{"compound": "Nb3VS6", "space_group": "P6322", "system": "Al in dilute solid solution", "method": "DFT-r2SCAN", "remark": "it replaces V; with a chemical potential of -2.85 eV for the replaced atom", "ΔH_sol (elemental solute reference) [eV]": -2.02}
{"compound": "Sr3In(BO3)3", "space_group": "R-3", "system": "holes", "method": "r²SCAN + spin-orbit coupling", "remark": "The holes are so heavy that they may hop rather than move in bands, which the calculation assumes", "maximum S²σ/τ at 300 K [×10¹⁰ W/(m K² s)]": 8.6, "maximum S²σ/τ at 600 K [×10¹⁰ W/(m K² s)]": 8.0, "maximum S²σ/τ at 900 K [×10¹⁰ W/(m K² s)]": 6.9}
{"compound": "NiFe", "space_group": "P42/mmc", "system": "P42/mmc before relaxation", "method": "WC", "DOS within ~0.2 eV of EF [states/eV per atom]": 0.738, "spin polarization near the Fermi level [%]": -51.59, "highest spin magnetic moment among all atomic sites [μ_B]": 2.666, "lab value": "NiFe (alloy, Fm-3m): ordered moment = 2.6 μB (for Fe, neutron diffuse scattering)"}
{"compound": "W2Mo", "space_group": "C2/m", "method": "DFT-r2SCAN", "unscreened Drude plasma energy [eV]": 7.46, "lowest plasmon energy [eV]": 10.58, "solar absorptance of an opaque sample [%]": 37, "visible light transmittance of a 10 nm film [%]": 16, "hyperbolic bandwidth [eV]": 0.00, "mean interband ε″ (800–2500 nm)": 21}
{"compound": "Ba3Ni4Ga4", "space_group": "I-43m", "method": "DFT-r2SCAN", "imaginary dielectric function ε2 (interband only) at 3 eV": 9.2, "imaginary dielectric function ε2 (interband only) at 5 eV": 5.7}
{"compound": "Cs6Au4H", "space_group": "P4/mnc", "method": "DFT-r2SCAN", "density of states at the Fermi level [per eV per atom]": 0.52}
{"compound": "Cs3TlCe2Se6", "space_group": "C2/m", "method": "r²SCAN+rVV10", "average Bader volume of Cs [Å3]": 38.6, "average Bader volume of Tl [Å3]": 31.2, "average Bader volume of Ce [Å3]": 20.2, "average Bader volume of Se [Å3]": 37.9}
{"compound": "Ca2Ga2Al2Se7S", "space_group": "Pm", "method": "DFT-PBEsol", "calculated VBM–CBM gap [eV]": 0.87}
{"compound": "SrWON2", "space_group": "Pca21", "method": "DFT-r2SCAN", "powder SHG coefficient [pm/V]": 26.0, "maximum second-order NLO coefficient d for co-polarized fundamental and SH waves [pm/V]": 33.8, "Miller's rule coefficient Δ [pm/V]": 0.089}
{"compound": "Ta3BC2", "space_group": "I41/amd", "method": "DFT-r2SCAN", "V/N [Å³ per atom]": 11.2}
{"compound": "Ca4MnN4", "space_group": "Pnma", "method": "DFT-r2SCAN", "total magnetic moment per atom [μB/atom]": 0.00}
{"compound": "elpasolite-type (NH4)2NaGaF6", "system": "electrons as charge carriers", "method": "HSE06 + spin-orbit coupling", "thermopower S with 1e+18 carriers/cm³ at 900 K [μV/K]": -558, "thermopower S with 1e+19 carriers/cm³ at 900 K [μV/K]": -360, "thermopower S with 1e+20 carriers/cm³ at 900 K [μV/K]": -175}